First-principles data

- monoclinic In₂Li₂GeSe₆ (Cc): optB88-vdW cell volume per atom 26.4 Å³ per atom; vs observed: volume 25.68 Å³/atom (296 K, diffraction)
- tetragonal PbFr₂Br₂Cl₂ (I4/mmm): r2SCAN+rVV10 cell volume per atom 41.1 Å³ per atom
- monoclinic CrRbI₃ (C2/c): r2SCAN+U+rVV10 shifted to the HSE06 gap long-wavelength refractive index 1.97, high-frequency dielectric constant ε∞ 3.88, n(589 nm) 2.06, birefringence in the long-wavelength limit 0.084, birefringence Δn at 589 nm 0.122, direct absorption onset at α = 1 μm⁻¹ 2.42 eV
- triclinic Ta₃Ti₅N₉ (P1): r²SCAN median-to-maximum ratio of the plasma frequencies along the three principal axes 0.72, α_sol (flat surface) 34 %, visible light transmission (VLT) at 10 nm film thickness 51 %, plasmonic quality factor −ε1/ε2 at 633 nm 1.37, R(633 nm) 73 %, reflectance contrast between polarisations at 633 nm 2 points